compound  symmetry  system  method  remark  result  lab value
GaAl3O6  P-1  Ga vacancy  r2SCAN with HSE06 band edges  further charges may be stable  zero phonon line (hole capture at charge -3) 3.08 eV; relaxation energy (hole capture at charge -3) 0.74 eV; mean phonon energy (hole capture at charge -3) 70 meV; lower bound on the Huang Rhys factor (hole capture at charge -3) 10.5; classical barrier to nonradiative capture (hole capture at charge -3) 1.85 eV; emission peak if radiative (hole capture at charge -3) 2.34 eV  -
Tl2Ge2S5  C2/c  (11-1) surface  DFT (r2SCAN)  -  surface energy 0.1 J/m2  -
CoRh4Ir4  #139  -  DFT (r2SCAN)  -  states at the Fermi level 1.05 per eV per atom  -
Cs3Au3Bi2  R-3m  -  hybrid DFT (HSE06)  -  computed least direct gap 1.75 eV; computed band gap with spin-orbit coupling 1.42 eV  -
Pt4Sn5  #194  -  DFT (r2SCAN)  -  nearest neighbours (Pt–Sn) 2.65 Å; nearest neighbours (Pt–Pt) 2.70 Å  -
BaMg2AgAu  #107  -  DFT (r2SCAN)  -  formation energy -0.4 eV/atom  -
LaRuGa3  #221  -  DFT (r2SCAN)  -  hydrostatic bulk modulus 106 GPa  -
FeB  I41/amd  -  DFT (r2SCAN)  -  interband ε2 (3 eV) 13; interband ε2 (5 eV) 8.9  -
AgZn6Ga  R-3  -  DFT (r2SCAN)  -  unscreened plasma energy of free electrons 6.95 eV; least unscreened plasma energy over polarisations 6.79 eV; lowest plasmon 12.11 eV; plasmonic quality −ε1/ε2 at 633 nm 0.87; sunlight absorbed by an opaque piece 20 %; daylight through a 10 nm film 9 %  -
Sr2Pb  Fm-3m  -  DFT (PBEsol)  -  lowest optical phonon at the zone centre (negative if imaginary) 87.76 cm⁻¹; mean lattice thermal conductivity at 300 K 2.388 W/(m K); mean lattice thermal conductivity at 300 K with a single isotope of each element 2.393 W/(m K)  -
Sn7Nb12O44  #2  ion: Cu, by: interstitial, directions: 1  a search for hops corrected in HSE06 (with a learned potential, which alone relaxed some or all structures)  -  migration barrier for interstitial Cu along the easiest path, by HSE06 1.68 eV  -
LaAl2LuO6  #156  -  DFT (r2SCAN)  -  volume 13 Å³/atom  -
In2Ti2O7  #12  V_In defect, in the growth that favours it most  r2SCAN with HSE06 band edges  -  formation energy with Fermi level at valence band top (charge +3) 2.94 eV; formation energy with Fermi level at valence band top (charge +2) 3.03 eV; formation energy with Fermi level at valence band top (charge +1) 4.23 eV; formation energy with Fermi level at valence band top (charge 0) 5.89 eV; formation energy with Fermi level at valence band top (charge -2) 9.46 eV; formation energy with Fermi level at valence band top (charge -3) 11.33 eV  -
Na2NpMoO6  P21/c  -  DFT (r2SCAN)  -  electron density of states mass 1.6 m_e; effective density of conduction states at 300 K 5e+19 per cm³; distance to the next conduction band of its spin 0.00 eV; hole mass 3.9 m_e; hole density of states mass 6.1 m_e; effective density of valence states at 300 K 3.8e+20 per cm³  -
(111)-oriented YTaN2 surface  #62  top layer N, then Y, Ta, N, YTa and 4 N  DFT (r2SCAN)  -  surface energy 1.8 J/m2  -
HfZr3As4  #156  -  DFT (r2SCAN)  -  field gradient Vzz (Hf) -8.34 ×10²¹ V/m²; field gradient's asymmetry (Hf) 0.00; quadrupole coupling size (Hf) 679 MHz; highest NQR line (Hf) 146 MHz  -
Ta6FeGa  #200  -  DFT (r2SCAN)  -  sizes of spin moments (with spin-orbit coupling, Fe) 2.27 μB  -
Cd6STe5  #156  -  Stillinger-Weber (force field)  -  volume 32 Å³/atom  -
Pd9Ni2Au  #123  at 6 GPa  DFT (r2SCAN)  -  density of states within about 0.4 eV of the Fermi level 1.165 states/eV per atom; spin polarisation near the Fermi level -47.32 %; largest spin moment on one atom 1.022 μB  -
(20-1)-oriented eta2-CuAl surface  -  -  DFT (r2SCAN)  -  work function 4.2 eV  -
(121)-oriented CdInAlSe4 surface  #82  -  r2SCAN+rVV10  -  surface energy 0.6 J/m2  -
ZrFe4P2  P42/mnm  dilute Cu solute  DFT (r2SCAN)  it replaces Fe  heat of solution at saturation 0.39 eV; change of volume 0.0 Å³ per solute atom  -
K2SiO3  #14  -  BEEF-vdW  -  volume 18 Å³/atom  volume 16.80 Å³/atom (diffraction)
Sr2PtGa2  #12  -  DFT (r2SCAN)  -  mean Bader basin volume (Sr) 21.1 Å³; mean Bader basin volume (Pt) 32.9 Å³; mean Bader basin volume (Ga) 29.5 Å³  -
ZnSe/GaAs1−xPx (x = 0.0625) interface on a (110) Ge substrate  -  -  HSE06 + SOC  -  hole barrier from the first layer into the second -0.929 eV; computed first layer's gap 2.319 eV; computed second layer's gap 1.350 eV  -
V2AlC  R3m  (0001) surface, ending in V over C  DFT (r2SCAN)  -  work function 4.8 eV  -
(521)-oriented TaNb4Ni4P4 surface  #87  no spin  DFT (r2SCAN)  -  work function 4.2 eV  -
La4PtSe2S  P2/m  -  r2SCAN+rVV10  -  formation energy -2.0 eV/atom  -
tetragonal SiS2  I-42d  +1.12% shear strain between [110] and [001]  SCAN+rVV10  -  energy relative to the unstrained cell 0.402 meV/atom; shear stress 0.504 GPa  -
B5N4P  #119  -  DFT (PBEsol)  -  computed band gap 0.3 eV  -
Rb2Mo3As3  P-6m2  -  r2SCAN+rVV10  -  electrons per atom (filled shells, As 4p) 3.9; band centre from the Fermi level (filled shells, As 4p) -2.46 eV  -
Hf2V4Si3C3  #15  -  DFT (r2SCAN)  -  states at Fermi level with spin-orbit coupling 0.56 per eV per atom; cohesive energy with spin-orbit coupling 6.31 eV/atom  -